First-principles data

We ran r2SCAN on NiMnS4 (Imma) and found that its V/N is 18 Å3/atom.
We ran r2SCAN on β-K2CrO4 and found that its V/N is 17 Å3/atom. When K2CrO4 (Pnma) is measured, the volume is 16.84 Å³/atom (diffraction).
When LuMgFe8B2 (P6/mmm) is calculated with r2SCAN, the V/N is 13 Å3/atom.
When Ba2Pd2GaAl (Ibam) is calculated with r2SCAN+rVV10, the V/N is 27 Å3/atom.
When Ca3RhSn3 (C2/m) is calculated with r2SCAN, the V/N is 27 Å3/atom.
We ran r2SCAN on RuB3 (P3m1) and found that its V/N is 8 Å3/atom.
When Tl2AgMnCl5 (Cmc2_1) is calculated with r2SCAN+U+rVV10, the V/N is 25 Å3/atom.
We ran rVV10 on GeSb2S4 (R-3m) (biaxial ε_∥ = -1%, (0001) plane) and found that its V/N is 24 Å3/atom.
When monoclinic WO2 (spin polarization neglected) is calculated with r2SCAN, the V/N is 11 Å3/atom. In experiments on WO2 (P21/c), the volume is 11.09 Å³/atom (diffraction).
When AgNi8In3 (R3m) (at 2.5 GPa) is calculated with r2SCAN, the V/N is 13 Å3/atom.
When Ta3Cd (Cmmm) is calculated with PBEsol, the V/N is 18 Å3/atom.
When Ru-1212 (Sr2EuCu2RuO8) (P4/mmm) is calculated with r2SCAN, the V/N is 12 Å3/atom.
We ran r2SCAN on Pb3Hf2ZrO9 (P3m1) and found that its V/N is 15 Å3/atom.
When ordered Ge0.5Sn0.5O2 (C2) is calculated with r2SCAN, the V/N is 19 Å3/atom.
We ran HSEsol on Li2Ti3Pt2AuIn3 (I-4m2) and found that its V/N is 17 Å3/atom.
We ran r2SCAN+rVV10 on MoNSeO7 (P2_1) and found that its V/N is 16 Å3/atom.
When Ho3Au3Sb4 (I-43d) is calculated with r2SCAN, the V/N is 24 Å3/atom.
We ran r2SCAN+rVV10 on CoBiSe (Pmn21) and found that its V/N is 20 Å3/atom.
We ran r2SCAN on Ca5Pt2Sn (I4/mcm) and found that its V/N is 28 Å3/atom.
When Ge3S2Se2Te2 (P3m1) is calculated with rVV10, the V/N is 25 Å3/atom.
When SrSbO3 (C2/m) is calculated with WC, the V/N is 14 Å3/atom.
When MgInAs (R-3m) is calculated with r2SCAN+rVV10, the V/N is 25 Å3/atom.
We ran BEEF-vdW on PbSe2 (Pa-3) and found that its V/N is 33 Å3/atom.
When Tl2MnV2Se6 (C2/m) is calculated with r2SCAN+rVV10, the V/N is 24 Å3/atom.